DFT results

Task: estimate the HSE06 hybrid DFT result for GaSiO3 (C2/c, no. 15).
Answer: calculated E_g (direct) 4.27 eV

Task: estimate the HSE06 hybrid DFT result for Rb2SnCl2F2 (I4/mmm, no. 139).
Answer: calculated E_g (direct) 3.16 eV, calculated band gap with SOC 3.01 eV and calculated minimum vertical band gap in the presence of SOC 3.01 eV

Measurements on Ag2Mo2O7 (P-1) find a smallest direct gap of 2.71 eV (diffuse reflectance).
Task: estimate the B3LYP result for triclinic silver dimolybdate (remark: it relaxed far from the starting structure).
Answer: calculated E_g (direct) 3.79 eV

Q: What does HSE06 hybrid DFT give for Ag2HgRuF8 (P2/m, no. 10)?
A: The calculated E_g (direct) is 2.41 eV.

Q: What does HSE06 hybrid DFT give for ErAgUS4 (Imma, no. 74) (remark: 4f levels left out)?
A: The calculated E_g (direct) is 1.97 eV.

Q: What does HSE06 hybrid DFT give for tetragonal cesium azide?
A: The calculated E_g (direct) is 5.49 eV.

Task: estimate the HSE06 hybrid DFT result for In2GaNpBr6 (R3, no. 146).
Answer: calculated E_g (direct) 3.35 eV

Measurements on BaZrO3 (Pm-3m) find a smallest direct gap of 4.86 eV (cubic perovskite, UV-visible transmittance).
Q: What does HSE06+D3 give for cubic BaZrO3 (Pm-3m)?
A: The calculated E_g (direct) is 5.02 eV.